Simulation summary

Within HSE06, KTO (space group Cmmm) is found to have a lattice parameter a of 5.856 angstrom, a lattice parameter b of 11.61 angstrom, a length of lattice vector c of 3.938 angstrom, a D_calc of 6.649 g/cm^3 and a ⟨dNN⟩ of 2.129 angstrom. In the lab, KTaO3 (cubic perovskite, Pm-3m) shows a density of 7.022 g/cm³ (calculated from crystal structure).
Mo3S4Te2 (space group P3m1) (-3% biaxial strain in the (0001) plane) was studied in r²SCAN+D3(BJ), where its lattice parameter a equals 3.180 angstrom, its length of lattice vector c equals 20.23 angstrom, its D_calc equals 6.290 g/cm^3, its ⟨dNN⟩ equals 2.493 angstrom, its minimum first-shell distance around Mo equals 2.402 angstrom and its d_max from Mo to its first coordination shell equals 2.675 angstrom.
Cd3Hg3Se2S4 (space group Cm) was studied in HSE06, where its lattice parameter a equals 15.64 angstrom, its lattice parameter b equals 4.240 angstrom, its length of lattice vector c equals 10.08 angstrom, its D_calc equals 6.312 g/cm^3, its ⟨dNN⟩ equals 2.571 angstrom and its lattice angle β of the conventional cell equals 105.4 degrees.
Within r²SCAN+D3(BJ), C3HClTe3 (space group P21/c) is found to have a lattice parameter a of 4.383 angstrom, a lattice parameter b of 11.28 angstrom, a length of lattice vector c of 14.94 angstrom, a D_calc of 4.112 g/cm^3, a ⟨dNN⟩ of 1.680 angstrom and a lattice angle β of the conventional cell of 95.35 degrees.
Al6P5As (space group P-4m2) (+1.6% uniaxial strain along [001]) was studied in r²SCAN, where its lattice parameter a equals 3.875 angstrom, its length of lattice vector c equals 16.77 angstrom, its D_calc equals 2.583 g/cm^3, its ⟨dNN⟩ equals 2.384 angstrom, its minimum first-shell distance around As equals 2.436 angstrom and its d_max from As to its first coordination shell equals 2.436 angstrom.
Within r²SCAN, V5Si (space group Cmmm) is found to have a lattice parameter a of 4.077 angstrom, a lattice parameter b of 12.28 angstrom, a length of lattice vector c of 3.120 angstrom, a D_calc of 6.013 g/cm^3, a ⟨dNN⟩ of 2.536 angstrom and a min. internuclear distance of 2.504 angstrom.
Within r²SCAN, ordered SrAgP0.5Sb0.5 (space group P-6m2) (at 1 GPa) is found to have a lattice parameter a of 4.596 angstrom, a length of lattice vector c of 8.385 angstrom, a D_calc of 5.886 g/cm^3, a ⟨dNN⟩ of 2.875 angstrom, a minimum first-shell distance around P of 2.654 angstrom and a d_max from P to its first coordination shell of 2.654 angstrom.
Within BLYP, Li2Mo2O5(SeO3)2 (space group Pmn21) is found to have a lattice parameter a of 8.522 angstrom, a lattice parameter b of 17.215 angstrom and a length of lattice vector c of 19.878 angstrom.
Within PBEsol, Gd2MoO2 (space group I4/mmm) (+1% uniaxial strain along [001]) is found to have a lattice parameter a of 3.876 angstrom, a length of lattice vector c of 12.71 angstrom, a D_calc of 7.696 g/cm^3, a ⟨dNN⟩ of 2.482 angstrom, a minimum first-shell distance around O of 2.249 angstrom and a d_max from O to its first coordination shell of 2.249 angstrom.
Within r²SCAN, Ga-site Si in ordered Sc0.25In0.5Ga0.25N (space group C2/m) (1 in 6) is found to have a lattice parameter a of 10.57 angstrom, a lattice parameter b of 3.193 angstrom, a length of lattice vector c of 5.580 angstrom, an average nearest-neighbor distance at the 6-coordinate dopant site of 2.069 angstrom and a volumetric strain based on volume per atom of 0.505 %.
CuCoP2O7 (space group C2) (at 4 GPa) was studied in PBEsol, where its lattice parameter a equals 6.448 angstrom, its lattice parameter b equals 8.123 angstrom, its length of lattice vector c equals 4.460 angstrom, its D_calc equals 4.344 g/cm^3, its ⟨dNN⟩ equals 1.612 angstrom and its minimum first-shell distance around Co equals 1.945 angstrom.
NbTa2C3 (space group C2/m) was studied in r²SCAN, where its lattice parameter a equals 5.473 angstrom, its lattice parameter b equals 9.485 angstrom, its length of lattice vector c equals 3.160 angstrom, its D_calc equals 12.18 g/cm^3, its ⟨dNN⟩ equals 2.227 angstrom and its average bond length from Nb to its 6 closest atoms equals 2.248 angstrom.
SrMgPt2Si2 (space group P-3m1) was studied in r²SCAN, where its lattice parameter a equals 4.237 angstrom, its length of lattice vector c equals 7.416 angstrom, its D_calc equals 8.042 g/cm^3 and its ⟨dNN⟩ equals 2.657 angstrom.
Within r²SCAN, tungsten(VI) oxide (space group P-421m) is found to have a lattice parameter a of 7.595 angstrom, a length of lattice vector c of 3.888 angstrom, a D_calc of 6.865 g/cm^3, a ⟨dNN⟩ of 1.798 angstrom, a minimum first-shell distance around O of 1.777 angstrom and a d_max from O to its first coordination shell of 2.013 angstrom. When WO3 (P21/c) is measured, the density is 7.16 g/cm³ (crystalline, approximate).
Within r²SCAN, MgRh2NiC (space group P4/mmm) is found to have a lattice parameter a of 4.045 angstrom, a length of lattice vector c of 3.763 angstrom, a D_calc of 8.114 g/cm^3 and a ⟨dNN⟩ of 2.114 angstrom.
Eu3In2P4 (space group Pnnm) was studied in PBE+D3, where its lattice parameter a equals 6.400 angstrom, its lattice parameter b equals 15.789 angstrom and its length of lattice vector c equals 4.262 angstrom. In the lab, it shows a = 6.699, b = 16.097, c = 4.271 Å (90 K, diffraction, on the paper's own axes).
Within rVV10, zirconium triselenide (space group P21/m) is found to have a lattice parameter a of 5.500 angstrom, a lattice parameter b of 3.804 angstrom and a length of lattice vector c of 9.555 angstrom. Experimentally, it has a = 5.415, b = 3.753, c = 9.473 Å (295 K, powder X-ray diffraction, on the paper's own axes).
ordered MgSi0.25Ge0.75P0.5As1.5 (space group P1) was studied in r²SCAN, where its lattice parameter a equals 6.829 angstrom, its lattice parameter b equals 6.869 angstrom, its length of lattice vector c equals 8.338 angstrom, its D_calc equals 3.756 g/cm^3, its ⟨dNN⟩ equals 2.402 angstrom and its minimum first-shell distance around As equals 2.358 angstrom.
InSbS (space group C2/m) was studied in r²SCAN+D3(BJ), where its lattice parameter a equals 12.24 angstrom, its lattice parameter b equals 3.988 angstrom, its length of lattice vector c equals 7.876 angstrom, its D_calc equals 5.035 g/cm^3, its ⟨dNN⟩ equals 2.626 angstrom and its lattice angle β of the conventional cell equals 112.9 degrees.
Tl3CuNb2Se12 (space group P21/c) was studied in HSE06 (remark: it relaxed far from the starting structure), where its lattice parameter a equals 9.958 angstrom, its lattice parameter b equals 13.905 angstrom, its length of lattice vector c equals 17.219 angstrom and its lattice angle β equals 119.09 degrees.
Within PBEsol, RuCo6 (space group C2/m) (-0.5% biaxial strain in the (100) plane) is found to have a lattice parameter a of 7.893 angstrom, a lattice parameter b of 3.485 angstrom, a length of lattice vector c of 5.525 angstrom, a D_calc of 10.03 g/cm^3, a ⟨dNN⟩ of 2.434 angstrom and a minimum first-shell distance around Co of 2.413 angstrom.
Within r²SCAN, SC16 gallium(III) arsenide (-4.5% uniaxial strain along [111]) is found to have a lattice parameter a of 6.906 angstrom, a D_calc of 5.847 g/cm^3, a ⟨dNN⟩ of 2.406 angstrom, a minimum first-shell distance around As of 2.388 angstrom, a d_max from As to its first coordination shell of 2.510 angstrom and an average lateral strain of 1.000 %. Experiment gives unstrained GaAs (zincblende, F-43m) a density of 5.316 g/cm³ (300 K).
YAlCl6 (space group C2) was studied in HSE06+D3, where its lattice parameter a equals 6.442 angstrom, its lattice parameter b equals 11.16 angstrom, its length of lattice vector c equals 6.411 angstrom, its D_calc equals 2.516 g/cm^3, its ⟨dNN⟩ equals 2.369 angstrom and its lattice angle β of the conventional cell equals 109.8 degrees.
ordered RbSi0.5Ge0.5H3 (space group Pm) was studied in r²SCAN, where its lattice parameter a equals 4.955 angstrom, its lattice parameter b equals 5.556 angstrom, its length of lattice vector c equals 7.163 angstrom, its D_calc equals 2.476 g/cm^3, its ⟨dNN⟩ equals 1.850 angstrom and its lattice angle β of the conventional cell equals 109.2 degrees.